Simulation summary

Within GW (G0W0@PBE), tetragonal Ba1 Sc2 Si2 in #99 is found to have a computed band gap of 1.2 eV.

Within DD-r2SCANH with spin-orbit coupling, trigonal As2 Mg2 Sr1 in #164 is found to have a computed band gap of 2.2 eV.

rhombohedral As2 Na1 Ta1 in #166 was studied in MS2, where its computed band gap equals 0.0 eV.

monoclinic Mo1 O5 Te1 in #4 was studied in HSE06, where its computed band gap equals 3.7 eV.

Within DD-r2SCANH with spin-orbit coupling, orthorhombic ordered Ga<sub>0.5</sub>Al<sub>0.5</sub>N in #31 is found to have a computed band gap of 4.8 eV.

Within PBEsol, LiI in Fm-3m (+2% uniaxial strain along [001], other dimensions held) is found to have a computed band gap of 4.2 eV. When unstrained LiI (Fm-3m) is measured, the band gap is 6.4 eV.

Within PBE, rhombohedral B2 La1 O6 Sc1 in #167 is found to have a computed band gap of 4.6 eV.

LaScO3 in P3m1 (on the lattice of LaYO3) was studied in GW (G0W0@PBE), where its computed band gap equals 5.2 eV. In the lab, unstrained LaScO3 (Pnma) shows a band gap of 6.0 eV (onset of optical conductivity).